r²SCAN predicts that Fe2NiGaN (P4/mmm) has a spectral reflectance R(λ) at 450 nm of 45 %, a spectral reflectance R(λ) at 550 nm of 49 %, a spectral reflectance R(λ) at 633 nm of 51 % and a spectral reflectance R(λ) at 650 nm of 51 %.
r²SCAN predicts that NiYSi (Pnma) has a superconducting pairing gap of 0.11 meV, a London penetration depth λ_L of 68 nm, a coherence length ξ of 480 nm, an electronic specific heat coefficient γ including electron-phonon enhancement of 5.8 mJ/(K² mol of formula units), a spin-summed density of states at the Fermi energy of 0.56 per eV per atom and a plasma frequency of 3.5 eV.
r²SCAN predicts that CuRuHf4 (P4/mmm) has an imaginary part of the dielectric constant due to interband transitions at 0.5 eV of 48, an imaginary part of the dielectric constant due to interband transitions at 0.75 eV of 35, an imaginary part of the dielectric constant due to interband transitions at 1 eV of 28, an imaginary part of the dielectric constant due to interband transitions at 1.25 eV of 27, an imaginary part of the dielectric constant due to interband transitions at 1.5 eV of 27 and an imaginary part of the dielectric constant due to interband transitions at 2 eV of 19.
r2SCAN+U+rVV10 shifted to the HSE06 gap gives MnCsBr2Cl (P4/mmm) an ordinary refractive index at 589 nm of 1.92 and a refractive index for 589 nm light polarised parallel to the c-axis of 1.87.
r2SCAN+rVV10 gives CdSnSbAs (I212121) a spectral reflectance R(λ) at 450 nm of 38 %, a spectral reflectance R(λ) at 550 nm of 36 %, a spectral reflectance R(λ) at 633 nm of 39 % and a spectral reflectance R(λ) at 650 nm of 39 %.
a hybrid's calculation of manganese's light (HSE06 ΔSCF on r2SCAN+U's structure, scaled to measurement) gives ZrMgO3 (R3c) an E_em(Mn²⁺) of 1.663 eV.
r²SCAN gives U2BaS5 (P2_1/c) a mean atoms-in-molecules (AIM) basin volume for Ba of 25.0 Å³, a mean atoms-in-molecules (AIM) basin volume for U of 19.2 Å³ and a mean atoms-in-molecules (AIM) basin volume for S of 25.7 Å³.
r²SCAN gives Cu2P3O10 (P2_1/m) a P–O nearest-neighbor distance of 1.49 Å and a Cu–O nearest-neighbor distance of 1.89 Å.